{"formula": "rutile CrO2", "sg": "P4_2/mnm, No. 136", "xc": "r2SCAN+U, harmonic", "minimum Γ-point optical phonon frequency using r2SCAN with a Hubbard U correction (imaginary modes negative) [cm^-1]": 154, "highest Γ-point phonon frequency without LO-TO splitting (r2SCAN+U) [cm^-1]": 681, "wavenumber of the softest cell-doubling mode from r²SCAN+U (negative when imaginary) [cm^-1]": 119, "largest imaginary phonon frequency (r2SCAN+U, reported as negative, 0 if none) [cm^-1]": 0, "highest lattice vibrational frequency from r2SCAN with a Hubbard U correction [cm^-1]": 683, "centroid of the r2SCAN+U phonon DOS [cm^-1]": 420, "observed": "highest zone-centre phonon = 682 cm⁻¹ (polarized Raman spectroscopy)"}